Computed values

formula & symmetry & case & observed & method & remark & result \\
\hline
LaRhPO & P4/nmm & - & - & r2SCAN & - & net magnetic moment 0.1 μB/atom \\
Rb2NaAl6F21 & C2 & Al_Na & - & r2SCAN with HSE06 band edges & further charges may be stable; By its imaginary polar vibration the perfect crystal would distort at 0 K, and these numbers are for the undistorted form & zero phonon line (hole capture at charge 0) 7.22 eV; relaxation energy (hole capture at charge 0) 2.35 eV; mean phonon energy (hole capture at charge 0) 48 meV; lower bound on the Huang Rhys factor (hole capture at charge 0) 48.6; classical barrier to nonradiative capture (hole capture at charge 0) 2.52 eV; emission peak if radiative (hole capture at charge 0) 4.87 eV \\
pyroxene-type BiGaO3 & - & - & - & r2SCAN & - & highest phonon frequency 738 cm-1; mean phonon frequency 317 cm-1; Debye temperature of the mean phonon frequency 609 K; widest phonon gap 45 cm-1; zero point energy 59.0 meV/atom; isochoric specific heat at 298 K 0.304 J/(g K) \\
orthorhombic CuFe2S3 & - & - & volume = 18.59 Å³/atom (diffraction) & r2SCAN & - & volume 18 Å³/atom \\
RhCuZnGa & F-43m & - & - & r2SCAN & - & reflectance (450 nm) 37 %; reflectance (550 nm) 45 %; reflectance (633 nm) 56 %; reflectance (650 nm) 60 % \\
Rb2PuO4 & I4/mmm & - & - & r2SCAN+U & - & field gradient Vzz (Rb) -1.34 ×10²¹ V/m²; field gradient's asymmetry (Rb) 0.03; quadrupole coupling size (Rb) 4.32 MHz; highest NQR line (Rb) 2.16 MHz \\
ScAsO3 & C2/c & - & - & r2SCAN & - & isochoric specific heat at 298 K 0.569 J/(g K) \\
HfMo2Si6 & C222 & - & - & r2SCAN & - & formation energy -0.4 eV/atom \\
Tl3AgNp2S6 & C2/m & - & - & r2SCAN+rVV10 & - & net magnetic moment 0.0 μB/atom \\
C17H13F4NOS & P-1 & - & - & r2SCAN+rVV10 & - & mean Bader basin volume (C) 9.3 Å³; mean Bader basin volume (H) 6.0 Å³; mean Bader basin volume (O) 17.5 Å³; mean Bader basin volume (N) 10.6 Å³; mean Bader basin volume (S) 23.8 Å³; mean Bader basin volume (F) 15.1 Å³ \\
MgPdPt2O6 & Cmmm & at 600 K & - & r2SCAN & - & frequency below which heat is carried in 100 nm grains (50%) 105 cm-1; frequency below which heat is carried in 100 nm grains (90%) 343 cm-1 \\
KAg2SbS4 & I-42m & holes & - & r2SCAN + SOC & The undoped crystal's own electrons and holes change the coefficient by 10 μV/K or more up to 10¹⁹ per cm³ at 900 K, and the second set's often at heavier doping and lower temperature too. Those values hang on the gap, and on giving electrons and holes the same relaxation time. r2SCAN usually makes a gap too narrow. HSE06 gives these bands a gap of 1.28 eV & highest power factor over relaxation time (300 K) 7.3 ×10¹⁰ W/(m K² s); highest power factor over relaxation time (600 K) 19 ×10¹⁰ W/(m K² s); highest power factor over relaxation time (900 K) 29 ×10¹⁰ W/(m K² s) \\
Sc3Hf4N8 & C2/m & - & - & r2SCAN & - & electrons per atom (filled shells, Sc 3d) 1.4; band centre from the Fermi level (filled shells, Sc 3d) -3.65 eV; electrons per atom (filled shells, Hf 5d) 2.1; band centre from the Fermi level (filled shells, Hf 5d) -4.24 eV; electrons per atom (filled shells, N 2p) 4.2; band centre from the Fermi level (filled shells, N 2p) -3.83 eV \\
SiF4 & I-43m & (100) facet & - & r2SCAN+rVV10 & - & surface energy 0.1 J/m2 \\
YGaTe2 & R-3m & - & - & HSE06 & - & theoretical least direct gap 1.32 eV; theoretical band gap with spin-orbit coupling 0.13 eV; theoretical least direct gap with spin-orbit coupling 1.23 eV \\
MgPdAl2 & Cmcm & - & - & r2SCAN & - & permittivity at 633 nm (ε1) -7.2; permittivity at 633 nm (ε2) 11 \\
Ba3SmInS6 & R-3c & - & - & r2SCAN+rVV10 & - & mean phonon frequency (Ba) 87 cm-1; mean phonon frequency (Sm) 112 cm-1; mean phonon frequency (In) 125 cm-1; mean phonon frequency (S) 208 cm-1 \\
Cs2PuO2(OH)2 & P-1 & - & - & r2SCAN & - & electron mass (along a) 3.1 m_e \\
AgAu4Zn4 & I4/m & - & - & r2SCAN & - & plasma frequency 7.44 eV; rms Fermi velocity 11.5 ×10⁵ m/s; resistivity times mean free path 10.8 ×10⁻¹⁶ Ω m²; lowest plasma frequency 7.41 eV; highest plasma frequency 7.45 eV; resistivity times mean free path along best axis 10.8 ×10⁻¹⁶ Ω m² \\
Ca2IrCu3Ga4 & P-4m2 & - & - & r2SCAN & - & interband ε2 (0.5 eV) 67; interband ε2 (0.75 eV) 58; interband ε2 (1 eV) 50; interband ε2 (1.25 eV) 34; interband ε2 (1.5 eV) 26; interband ε2 (2 eV) 13 \\
URh6Si4 & P-6m2 & - & - & r2SCAN & - & states at the Fermi level 0.33 per eV per atom \\
TiO2 & Pnma & holes & - & r2SCAN + SOC & - & highest power factor over relaxation time (300 K) 19 ×10¹⁰ W/(m K² s); highest power factor over relaxation time (600 K) 34 ×10¹⁰ W/(m K² s); highest power factor over relaxation time (900 K) 40 ×10¹⁰ W/(m K² s) \\
HfSiSe & P4/nmm & - & - & PBEsol + SOC & - & plasma energy (a) 2.8 eV; plasma energy (c) 1.7 eV \\
Ti4Zn3Al & Pmmm & - & - & r2SCAN & - & volume 16 Å³/atom \\
Sr2PdScO6 & P21/c & - & - & HSE06 & - & sizes of the largest moments within atomic spheres (Pd) 0.34 μB; sizes of the largest moments within atomic spheres (O) 0.13 μB \\
Ni5Pt2Cu2 & C2/m & - & - & r2SCAN & - & field gradient Vzz (Cu) -0.97 ×10²¹ V/m²; field gradient's asymmetry (Cu) 0.99; quadrupole coupling size (Cu) 5.14 MHz; highest NQR line (Cu) 2.96 MHz \\
BaInAlF6 & P3m1 & (11-20) facet, outermost layer 2 F, subsurface BaInAlF2 & - & r2SCAN & - & empty surface states below conduction bottom 0.61 eV; tensile surface stress averaged over directions 0.3 N/m \\
Mg8IrAg2 & Immm & - & - & r2SCAN & - & formation energy -0.2 eV/atom \\
Na2Pd3O4 & Immm & - & - & HSE06 & - & theoretical least direct gap 2.01 eV; theoretical band gap with spin-orbit coupling 1.98 eV \\
SrY2Te4 & Cmcm & - & - & HSE06 & - & theoretical least direct gap 1.57 eV; theoretical band gap with spin-orbit coupling 0.83 eV; theoretical least direct gap with spin-orbit coupling 1.41 eV \\
C14H10N2Se & C2/c & - & - & r2SCAN+rVV10 & - & mean electron effective mass 9.20 m_e \\
Ba5As2O2 & C2/m & - & - & r2SCAN+rVV10 & - & density 5.22 g/cm³; energy above competing phases 69 meV/atom; cohesive energy 4.52 eV/atom \\